DFT results

hexagonal BaAuP(112̄3) surface (space group P6₃/mmc, hexagonal)
functional: r²SCAN+rVV10
surface energy σ: 0.8 J m⁻²

tetragonal CoCuO₄ (space group I4₁md, tetragonal), at p = 8 GPa
functional: GGA-PBEsol
net magnetic moment μ: 0.3 μ_B/atom

orthorhombic C₂H₂N₂S (space group Pnma, orthorhombic)
functional: MACE-MPA-0+D3(BJ) (machine-learned potential)
lowest optical phonon frequency at Γ (imaginary shown as negative): 44.63 1/cm

monoclinic carbon bisulfide (CS₂) (space group C2/c, monoclinic)
functional: HSE06+D3(BJ)
remark: without LO-TO splitting
ω_max(Γ): 1544 1/cm
measured: CS2 (Cmce): highest zone-centre phonon 1530 cm⁻¹ (ATR infrared)